Computed values

* Pt$_{4}$ScCa$_{2}$Si$_{3}$ in P-4m2: r²SCAN unscreened plasma energy of free electrons 3.60 eV, least unscreened plasma energy over polarisations 2.73 eV, lowest plasmon 15.31 eV, plasmonic quality −ε1/ε2 at 633 nm 0.27, sunlight absorbed by an opaque piece 43 %, daylight through a 10 nm film 40 %
* Pd$_{2}$V$_{3}$Ti$_{3}$ in Pmm2: r²SCAN elastic constant (C44) 63.2 GPa, elastic constant (C55) 65.3 GPa, elastic constant (C66) 64.6 GPa
* NiPdCa$_{2}$As$_{4}$ in Pm: LAK density of states within about 0.4 eV of the Fermi level 0.360 states/eV per atom
* Al$_{4}$CdSb$_{4}$S in Cm: r2SCAN+rVV10 with the gap of HSE06, with independent particles film's extinction coefficient k at 633 nm 0.01, film's refractive index n at 633 nm 3.46
* Na3FeSiO4(BO3) in P21/m: HSE sizes of the largest moments within atomic spheres (Fe) 3.59 μB, sizes of the largest moments within atomic spheres (O) 0.12 μB
* Zn$_{3}$Hg$_{3}$Se$_{2}$S$_{2}$Te$_{2}$ in Cm: PET-OMat-S (machine-learned potential) bulk modulus 46 GPa
* TiInPdTe$_{3}$ in P2$_{1}$/m: r2SCAN+rVV10 interband ε2 (0.5 eV) 23, interband ε2 (0.75 eV) 14, interband ε2 (1 eV) 14, interband ε2 (1.25 eV) 17, interband ε2 (1.5 eV) 18, interband ε2 (2 eV) 19
* HfNa$_{3}$F$_{7}$ in Cm: r²SCAN cohesive energy with spin-orbit coupling 4.93 eV/atom
* Ta$_{15}$Ba$_{2}$O$_{32}$ in R-3: r2SCAN, for the best-conducting or the mean polarisation energy of the lowest plasmon for the best-conducting or the mean polarisation 14.09 eV
* In$_{6}$AgTl$_{3}$Li$_{2}$Se$_{12}$ in Cm, point defect $\mathrm{v_{In}}^{0}$, indium-rich environment: r2SCAN+rVV10 formation energy 3.62 eV
* BiAuOS in Cmme: r²SCAN formation energy -0.69 eV/atom
* Li2AlF5 in Cmcm: r²SCAN energy above hull 19 meV/atom, cohesive energy 4.92 eV/atom, density 2.63 g/cm³
* C$_{20}$H$_{30}$Cl$_{2}$O$_{2}$P$_{2}$Pt in P-1: r2SCAN+rVV10 cohesive energy with spin-orbit coupling 4.55 eV/atom
* forsterite (Mg$_{2}$SiO$_{4}$): r²SCAN volume 10.3 Å³/atom; vs experimental value: volume = 10.37 Å³/atom (298 K, diffraction)
* Si (110) covered by ilmenite-type CaSnO$_{3}$ (01-12): r2SCAN+rVV10 work of separation 1.85 J/m², shortest distance across 1.62 Å, interface dipole -2.12 eV
* Hg$_{2}$CuKCl$_{8}$ in P-1: r2SCAN+rVV10 electrons per atom (filled shells, Cl 3p) 5.5, band centre from the valence band top (filled shells, Cl 3p) -1.68 eV